{"formula": "YCu4In6", "sg": "No. 121", "xc": "DFT-r2SCAN", "formation energy relative to the convex hull [meV per atom]": 44, "atomization energy per atom [eV/atom]": 3.28, "DOS(EF) [per eV per atom]": 0.27, "Sommerfeld constant without mass enhancement [mJ/(mol K²)]": 7.0, "ρ_calc [g/cm^3]": 7.77}
{"formula": "Y3ZnGa3Ge2", "sg": "No. 189", "xc": "DFT-r2SCAN", "formation energy relative to the convex hull [meV per atom]": 86, "atomization energy per atom [eV/atom]": 4.02, "DOS(EF) [per eV per atom]": 0.31, "Sommerfeld constant without mass enhancement [mJ/(mol K²)]": 6.57, "ρ_calc [g/cm^3]": 6.34}
{"formula": "Sc2MgTi", "sg": "No. 123", "xc": "DFT-r2SCAN", "formation energy relative to the convex hull [meV per atom]": 15, "atomization energy per atom [eV/atom]": 3.62, "DOS(EF) [per eV per atom]": 0.33, "Sommerfeld constant without mass enhancement [mJ/(mol K²)]": 3.08, "ρ_calc [g/cm^3]": 3.00}
{"formula": "BiScSe2", "sg": "No. 166", "xc": "r²SCAN+rVV10", "formation energy relative to the convex hull [meV per atom]": 96, "atomization energy per atom [eV/atom]": 4.27, "DOS(EF) [per eV per atom]": 0.15, "Sommerfeld constant without mass enhancement [mJ/(mol K²)]": 1.44, "ρ_calc [g/cm^3]": 6.29, "formation energy per atom including spin-orbit coupling [eV/atom]": -1.228}
{"formula": "CaNi2Ga", "sg": "No. 166", "xc": "DFT-r2SCAN", "formation energy relative to the convex hull [meV per atom]": 8, "atomization energy per atom [eV/atom]": 3.93, "DOS(EF) [per eV per atom]": 0.63, "Sommerfeld constant without mass enhancement [mJ/(mol K²)]": 5.96, "ρ_calc [g/cm^3]": 5.29}
{"formula": "CaCu4In", "sg": "F-43m", "xc": "DFT-r2SCAN", "formation energy relative to the convex hull [meV per atom]": 22, "atomization energy per atom [eV/atom]": 3.53, "DOS(EF) [per eV per atom]": 0.45, "Sommerfeld constant without mass enhancement [mJ/(mol K²)]": 6.30, "ρ_calc [g/cm^3]": 7.32}
{"formula": "MnNb3Se8", "sg": "No. 187", "xc": "r²SCAN+rVV10", "formation energy relative to the convex hull [meV per atom]": 32, "atomization energy per atom [eV/atom]": 4.68, "DOS(EF) [per eV per atom]": 0.35, "Sommerfeld constant without mass enhancement [mJ/(mol K²)]": 9.7, "ρ_calc [g/cm^3]": 6.08}
{"formula": "ScPd5Al2", "sg": "No. 139", "xc": "DFT-r2SCAN", "formation energy relative to the convex hull [meV per atom]": 0.0, "atomization energy per atom [eV/atom]": 4.91, "DOS(EF) [per eV per atom]": 0.23, "Sommerfeld constant without mass enhancement [mJ/(mol K²)]": 4.32, "ρ_calc [g/cm^3]": 8.77}
{"formula": "La3Te2S2", "sg": "No. 12", "xc": "r²SCAN+rVV10", "formation energy relative to the convex hull [meV per atom]": 97, "atomization energy per atom [eV/atom]": 5.52, "DOS(EF) [per eV per atom]": 0.43, "Sommerfeld constant without mass enhancement [mJ/(mol K²)]": 7.07, "ρ_calc [g/cm^3]": 5.07, "formation energy per atom including spin-orbit coupling [eV/atom]": -2.115}
{"formula": "ErCo12B6", "sg": "No. 166", "xc": "DFT-r2SCAN", "formation energy relative to the convex hull [meV per atom]": 29, "DOS(EF) [per eV per atom]": 0.59, "Sommerfeld constant without mass enhancement [mJ/(mol K²)]": 26.6, "ρ_calc [g/cm^3]": 8.46, "total magnetic moment without the 4f contribution [μB per formula unit]": 9.57}
{"formula": "Y3Ni4", "sg": "No. 71", "xc": "DFT-r2SCAN", "formation energy relative to the convex hull [meV per atom]": 8, "atomization energy per atom [eV/atom]": 4.79, "DOS(EF) [per eV per atom]": 0.74, "Sommerfeld constant without mass enhancement [mJ/(mol K²)]": 12.18, "ρ_calc [g/cm^3]": 6.33}
{"formula": "LiPb2IrO6", "sg": "No. 146", "xc": "DFT-r2SCAN", "formation energy relative to the convex hull [meV per atom]": 37, "atomization energy per atom [eV/atom]": 4.33, "DOS(EF) [per eV per atom]": 0.32, "Sommerfeld constant without mass enhancement [mJ/(mol K²)]": 7.6, "ρ_calc [g/cm^3]": 9.37, "formation energy per atom including spin-orbit coupling [eV/atom]": -1.145}
{"formula": "Ba6RhAg3", "sg": "No. 14", "xc": "DFT-r2SCAN", "formation energy relative to the convex hull [meV per atom]": 42, "atomization energy per atom [eV/atom]": 2.83, "DOS(EF) [per eV per atom]": 0.70, "Sommerfeld constant without mass enhancement [mJ/(mol K²)]": 16.6, "ρ_calc [g/cm^3]": 4.97}
{"formula": "Sr2Mg3Rh2", "sg": "No. 12", "xc": "DFT-r2SCAN", "formation energy relative to the convex hull [meV per atom]": 22, "atomization energy per atom [eV/atom]": 3.12, "DOS(EF) [per eV per atom]": 0.51, "Sommerfeld constant without mass enhancement [mJ/(mol K²)]": 8.47, "ρ_calc [g/cm^3]": 4.48}
{"formula": "Ti2Pt3Zn", "sg": "C2/m", "xc": "DFT-r2SCAN", "formation energy relative to the convex hull [meV per atom]": 26, "atomization energy per atom [eV/atom]": 5.56, "DOS(EF) [per eV per atom]": 0.39, "Sommerfeld constant without mass enhancement [mJ/(mol K²)]": 5.58, "ρ_calc [g/cm^3]": 13.84, "formation energy per atom including spin-orbit coupling [eV/atom]": -0.898}
{"formula": "ZrTiMoRh", "sg": "No. 99", "xc": "DFT-r2SCAN", "formation energy relative to the convex hull [meV per atom]": 74, "atomization energy per atom [eV/atom]": 5.83, "DOS(EF) [per eV per atom]": 0.85, "Sommerfeld constant without mass enhancement [mJ/(mol K²)]": 8.04, "ρ_calc [g/cm^3]": 8.43}
{"formula": "Tl2Cu2UTe4", "sg": "No. 12", "xc": "r²SCAN+rVV10", "formation energy relative to the convex hull [meV per atom]": 7, "atomization energy per atom [eV/atom]": 3.73, "DOS(EF) [per eV per atom]": 0.26, "Sommerfeld constant without mass enhancement [mJ/(mol K²)]": 5.58, "ρ_calc [g/cm^3]": 8.15, "formation energy per atom including spin-orbit coupling [eV/atom]": -0.472}
{"formula": "AgGa3Al3", "sg": "No. 2", "xc": "DFT-r2SCAN", "formation energy relative to the convex hull [meV per atom]": 107, "atomization energy per atom [eV/atom]": 3.07, "DOS(EF) [per eV per atom]": 0.34, "Sommerfeld constant without mass enhancement [mJ/(mol K²)]": 5.67, "ρ_calc [g/cm^3]": 5.63}
{"formula": "K5Np2F12", "sg": "P-1", "xc": "r²SCAN+U", "formation energy relative to the convex hull [meV per atom]": 48, "DOS(EF) [per eV per atom]": 0.46, "Sommerfeld constant without mass enhancement [mJ/(mol K²)]": 20.7, "ρ_calc [g/cm^3]": 4.31, "N(EF) with SOC [per eV per atom]": 0.51}
{"formula": "SrAlSn", "sg": "P-6m2", "xc": "DFT-r2SCAN", "formation energy relative to the convex hull [meV per atom]": 21, "atomization energy per atom [eV/atom]": 3.39, "DOS(EF) [per eV per atom]": 0.32, "Sommerfeld constant without mass enhancement [mJ/(mol K²)]": 2.25, "ρ_calc [g/cm^3]": 4.42, "formation energy per atom including spin-orbit coupling [eV/atom]": -0.509}
{"formula": "Y2RhAl4Ge2", "sg": "No. 139", "xc": "DFT-r2SCAN", "formation energy relative to the convex hull [meV per atom]": 0.0, "atomization energy per atom [eV/atom]": 4.81, "DOS(EF) [per eV per atom]": 0.22, "Sommerfeld constant without mass enhancement [mJ/(mol K²)]": 4.59, "ρ_calc [g/cm^3]": 5.17}
{"formula": "LaRh3Si2", "sg": "P6/mmm", "xc": "DFT-r2SCAN", "formation energy relative to the convex hull [meV per atom]": 44, "atomization energy per atom [eV/atom]": 6.01, "DOS(EF) [per eV per atom]": 0.23, "Sommerfeld constant without mass enhancement [mJ/(mol K²)]": 3.24, "ρ_calc [g/cm^3]": 8.40, "experimental value": "LaRh3Si2 (Imma): Sommerfeld coefficient 3 mJ/(mol K²) (below about 7 K, from the heat capacity, on a polycrystal)"}
{"formula": "Fe4Pt5Al", "sg": "No. 123", "xc": "DFT-r2SCAN", "formation energy relative to the convex hull [meV per atom]": 11, "atomization energy per atom [eV/atom]": 5.55, "DOS(EF) [per eV per atom]": 0.50, "Sommerfeld constant without mass enhancement [mJ/(mol K²)]": 11.7, "ρ_calc [g/cm^3]": 14.55, "formation energy per atom including spin-orbit coupling [eV/atom]": -0.465}
{"formula": "Y7Fe4C9", "sg": "No. 12", "xc": "DFT-r2SCAN", "formation energy relative to the convex hull [meV per atom]": 15, "atomization energy per atom [eV/atom]": 6.17, "DOS(EF) [per eV per atom]": 0.15, "Sommerfeld constant without mass enhancement [mJ/(mol K²)]": 6.8, "ρ_calc [g/cm^3]": 5.31}